Simulation summary

r2SCAN predicts that RbYbP4O12 (space group #14) has an enthalpy of formation of -2.59 eV atom⁻¹.
r2SCAN predicts that ZrTiPt (space group #38) has an enthalpy of formation of -0.76 eV atom⁻¹.
OFR2 gives Ru2CuPtO8 (space group Immm) an enthalpy of formation of -0.90 eV atom⁻¹.
PBEsol predicts that Ba2Sb3AsBi2 (space group P1) has an enthalpy of formation of -0.48 eV atom⁻¹.
r²SCAN+rVV10 predicts that Eu4BiI5 (space group C2/m) has an enthalpy of formation of -1.68 eV atom⁻¹.
MACE-MPA-0 (machine-learned potential) gives Nb4AlC2As (space group #187) an enthalpy of formation of -0.59 eV atom⁻¹.
PET-OMat-S+D3(BJ) (machine-learned potential) predicts that Ga5P4As (space group #44) has an enthalpy of formation of -0.38 eV atom⁻¹.
r2SCAN predicts that CaLuAl3O7 (space group #4) has an enthalpy of formation of -3.40 eV atom⁻¹.
r2SCAN gives Na4Mg3H10 (space group I4/mmm) an enthalpy of formation of -0.28 eV atom⁻¹.
revPBE gives ScNi (space group #221) an enthalpy of formation of -0.50 eV atom⁻¹. Experimentally, it has a formation enthalpy of -89.3 kJ/mol (by direct synthesis calorimetry).
r2SCAN gives KBe2P3O10 (space group #15) an enthalpy of formation of -2.62 eV atom⁻¹.
r²SCAN+U+rVV10 predicts that α-oxovanadium(IV) sulfate has an enthalpy of formation of -1.90 eV atom⁻¹. As measured, VO(SO4) (phase not stated) has a formation enthalpy of -312.5 kcal/mol, or -1.936 eV/atom (298 K).
r²SCAN+rVV10 predicts that Ni4SnSb12 (space group Im-3) has an enthalpy of formation of -0.07 eV atom⁻¹.
r²SCAN+rVV10 gives HgSnSe3 (space group #21) an enthalpy of formation of -0.32 eV atom⁻¹.
r2SCAN gives DyNi2Ga (space group #33) an enthalpy of formation of -0.57 eV atom⁻¹.
r2SCAN gives Cs2K3ClI4 (space group #71) an enthalpy of formation of -1.90 eV atom⁻¹.